Experimental results

composition	cell volume (lab-measured)
La (β (fcc), Fm-3m, 4 atoms per cell, above 310 °C)	149.1 Å³, or 37.28 Å³ per atom
UAl3Ni2 (P6/mmm, Z = 1)	94.32 Å³, or 15.72 Å³ per atom
UAl2 (MgCu2 type, Fd-3m, Z = 8, argon-arc melted)	468.4 Å³, or 19.52 Å³ per atom
Ni7Te6Cl2O18 (R-3, hexagonal axes, Z = 3, 293 K, diffraction)	1448 Å³, or 14.63 Å³ per atom
TiZn2O4 (inverse spinel, Fd-3m, Z = 8)	602.3 Å³, or 10.76 Å³ per atom
C8H13NS (P-1, 46 atoms per cell, 293 K, diffraction)	444.9 Å³, or 9.67 Å³ per atom
PH4I (P4/nmm, Z = 2)	185.7 Å³, or 15.48 Å³ per atom
ZrCuGeAs (P4/nmm, 8 atoms per cell, single crystal, single-crystal X-ray diffraction)	132 Å³, or 16.50 Å³ per atom
Ti2Cu3 (I4/mmm, Z = 2, diffraction)	137.7 Å³, or 13.77 Å³ per atom
CdGeAs2 (I-42d, Z = 4)	395.9 Å³, or 24.74 Å³ per atom
NiTe6O13 (R-3, hexagonal axes, Z = 6, 298 K, diffraction)	1684 Å³, or 14.03 Å³ per atom
CeSn3 (Pm-3m, 4 atoms per cell, powder, graphical extrapolation to 293 K, X-ray diffraction)	105.2 Å³, or 26.31 Å³ per atom
Ag2FeSnS4 (hocartite, I-42m, Z = 2, natural, some Zn on Fe site)	361.1 Å³, or 22.57 Å³ per atom
YAlSi (Cmcm, 12 atoms per cell, powder XRD refinement)	234.8 Å³, or 19.57 Å³ per atom
LaCo5 (P6/mmm, 6 atoms per cell, degassed, hydrogen removed)	89.25 Å³, or 14.88 Å³ per atom
C7H10B2O5 (P-1, 48 atoms per cell, 100 K, diffraction)	455.9 Å³, or 9.50 Å³ per atom
InEr3C (cubic antiperovskite, Pm-3m, Z = 1)	112.8 Å³, or 22.56 Å³ per atom
PbWO4 (scheelite, I41/a, Z = 4, 623 K, X-ray powder diffraction)	364 Å³, or 15.17 Å³ per atom
Y2Ir2O7 (Fd-3m, Z = 8, polycrystal, 295 K)	1054 Å³, or 11.97 Å³ per atom
Cs3Cr2Br9 (P63/mmc, Z = 2, diffraction)	912.9 Å³, or 32.60 Å³ per atom
CaFeSO (P63mc, Z = 2, 293 K, diffraction)	138.4 Å³, or 17.29 Å³ per atom
Cr2As (tetragonal, P4/nmm, 6 atoms per cell)	82.49 Å³, or 13.75 Å³ per atom
NiAl (B2, Pm-3m, Z = 1, powder, mechanically alloyed from Ni-40Al-5Nb-5C, coexisting with NbC, probably Ni-rich)	23.52 Å³, or 11.76 Å³ per atom
Mg2SnO4 (spinel, Fd-3m, Z = 8)	635.4 Å³, or 11.35 Å³ per atom